DFT results

BiSbS3 [R3m], freestanding sheet, 2-layer-thick film / PBE+D3(BJ) / cleavage energy: 0.36 J/m2
CoRe6B2 [Pbcn] / r2SCAN / ρ_calc: 18.33 g/cc / energy relative to competing phases: 106 meV atom⁻¹ / cohesive energy E_c: 7.02 eV/atom / density of states at the Fermi energy: 0.64 per eV per atom
TlPt [P6_3/mmc] / phonons alone in r²SCAN, at 300 K / electron MFP at 300 K from r²SCAN: 23.4 nm
C15 LaPt2 / r2SCAN / mean density of states in a window of roughly ±0.2 eV centred on E_F: 0.357 states/eV per atom
fcc copper, pressure: 3 GPa / PET-OMAD-S (machine-learned potential) / cell volume per atom: 11.1 Å³ per atom [experiment: Cu (Fm-3m) at ambient pressure: volume = 11.58 Å³/atom (diffraction)]
NpTe2 [P4/nmm] / r²SCAN+rVV10 / ρ_calc: 9.09 g/cc / energy relative to competing phases: -43 meV atom⁻¹ / cohesive energy E_c: 4.53 eV/atom / density of states at the Fermi energy: 0.20 per eV per atom
Sn4PdCs4 [C2/c] / r2SCAN / ρ_calc: 4.83 g/cc / energy relative to competing phases: -5 meV atom⁻¹ / cohesive energy E_c: 2.64 eV/atom
Ga3Fe5Co4O16 [Pm] / r²SCAN+U / ρ_calc: 5.50 g/cc / energy relative to competing phases: 28 meV atom⁻¹
ZrFr2As2 [Ibam] / HSE06 / computed minimum vertical gap between the valence and conduction bands: 1.12 eV
B2NP [P3m1] / HSEsol / computed band gap: 1.10 eV
copper niobium selenide [I-42m] / r²SCAN+rVV10 / E_f: -0.43 eV/atom
trisilicon tetranitride [Pnma] / r2SCAN / E_f: -1.24 eV/atom [experiment: Si3N4 (P63): formation enthalpy = -828 kJ/mol (powder, 298.15 K, fluorine combustion calorimetry)]
magnesium germanium nitride [R-3m] / PBEsol / cell volume per atom: 9.5 Å³ per atom
Ga2NiLi [Fm-3m], ruthenium on the nickel site, 1 out of 8 / r2SCAN / mean density of states in a window of roughly ±0.4 eV centred on E_F: 0.296 states/eV per atom
GaV3Nb2 [P6_3/mmc] / r²SCAN, from the Fermi surface / average plasma frequency: 3.52 eV
AgH2F3 [Immm] / r²SCAN+D4 / DOS effective mass of electrons m_de: 0.59 m_e / smallest vertical gap to the next band up among states near the conduction band edge: 5.00 eV / lightest principal electron mass: 0.57 m_e / largest principal value of the conduction-band effective mass tensor: 0.61 m_e / energy of the next band above the CBM at the same k-point, relative to the CBM: 5.00 eV / hole density-of-states effective mass: 8.21 m_e
potassium metaborate [R-3c] / HSE06, on the structure from r²SCAN+rVV10, of the electrons alone, at long wavelengths / refractive index n (HSE06): 1.516 / birefringence at the HSE06 level: 0.103 [experiment: refractive index = 1.526 (at 589 nm, middle principal value)]
delafossite ScAgO2 [R-3m] / r²SCAN+rVV10 / ρ_calc: 5.63 g/cc / energy relative to competing phases: -24 meV atom⁻¹ / cohesive energy E_c: 5.80 eV/atom
zinc-blende ZnS [F-43m] / PBE / directional harmonic mean hole mass ⟨1/m_h*⟩⁻¹: 0.364 m_e [experiment: hole mass = 0.59 m_e (zincblende, 300 K)]
FeB2O3F2 [P2/c] / r²SCAN+U / E_f: -2.51 eV/atom
VMn2Mg3O6 [C2] / r²SCAN+U / ρ_calc: 4.56 g/cc / energy relative to competing phases: 36 meV atom⁻¹
NaFe2F6 [P312], transition: Curie / r²SCAN+U fit to orders / Weiss constant from a fit to ordered spin states: 29 K
rubidium dichloroiodate [R-3m] / r²SCAN+rVV10 / E_f: -1.31 eV/atom [experiment: RbICl2 (Pnma): formation enthalpy = -491.3 kJ/mol (powder, reaction calorimetry with aqueous silver nitrate)]
PdY2Ge3 [P6/mmm] / r2SCAN / E_f: -0.88 eV/atom